{"formula": "cubic spinel AgIn5S8", "sg": "F-43m, No. 216", "experiment": "AgIn5S8 (alloy, Fd-3m): band gap = 1.84 eV (ellipsometry)", "xc": "HSE06", "calculated least direct gap [eV]": 1.01, "calculated band gap with spin-orbit coupling [eV]": 0.94}
{"formula": "BiCo2Cu2In2Sb", "sg": "Pm, No. 6", "xc": "PBEsol", "volume [Å³ per atom]": 17}
{"formula": "cesium lanthanum cerium sulfide Cs2LaCeS4", "sg": "P-3m1, No. 164", "xc": "r2SCAN+rVV10", "mean Bader basin volume (Cs) [Å³]": 37.5, "mean Bader basin volume (La) [Å³]": 21.5, "mean Bader basin volume (Ce) [Å³]": 21.0, "mean Bader basin volume (S) [Å³]": 34.3}
{"formula": "Fm-3m Ag(111) on Fm-3m Cu(100), fit 4", "xc": "r2SCAN+rVV10", "work of separation [J/m²]": 2.78, "shortest distance across [Å]": 2.58, "contact potential [eV]": -0.154}
{"formula": "hafnium vanadium gallium carbide Hf2V4Ga3C3", "sg": "C2/c, No. 15", "xc": "r²SCAN", "states at Fermi level with spin-orbit coupling [per eV per atom]": 0.45}
{"formula": "Cu2ZnGeO4", "sg": "P2/c", "case": "(001) surface", "xc": "r²SCAN", "surface energy [J/m²]": 0.8}
{"formula": "calcium lanthanum rhodium oxide CaLa2RhO6", "sg": "R-3, No. 148", "case": "ε_biax = -0.75% in the (0001) plane", "xc": "r²SCAN", "lattice constant a [Å]": 5.851, "lattice constant c [Å]": 13.66, "density [g/cm³]": 6.356, "mean distance to the nearest neighbour [Å]": 2.091, "shortest distance from Rh to its first shell of neighbours [Å]": 1.990, "longest distance from Rh to its first shell of neighbours [Å]": 1.990}
{"formula": "zinc niobium telluride Zn2Nb2Te5", "sg": "P63/mmc, No. 194", "xc": "r2SCAN+rVV10", "volume [Å³ per atom]": 27}
{"formula": "Cu2Fe3NbO24P6", "sg": "P1, No. 1", "xc": "r2SCAN+U shifted to the HSE06 gap", "onset of direct absorption at 1 per μm [eV]": 3.08, "calculated onset above band gap [eV]": 0.13, "onset of direct absorption at 10 per μm [eV]": 3.86, "direct absorption at 589 nm [per μm]": 0.00, "efficiency of an ideal solar cell 0.5 μm thick by direct absorption [%]": 3.3}
{"formula": "strontium calcium arsenide Sr3Ca5As4", "sg": "C2, No. 5", "case": "+3.38% [010]/[001] shear strain", "xc": "SOGGA", "remark": "without LO-TO splitting", "highest zone-center phonon frequency [cm⁻¹]": 220}
{"formula": "ruthenium niobium oxide RuNbO4", "sg": "I41md, No. 109", "xc": "HSE06", "mean electron effective mass [electron masses]": 1.00}
{"formula": "I2P4S3", "sg": "I-42d, No. 122", "xc": "r2SCAN+rVV10", "formation energy [eV per atom]": -0.2}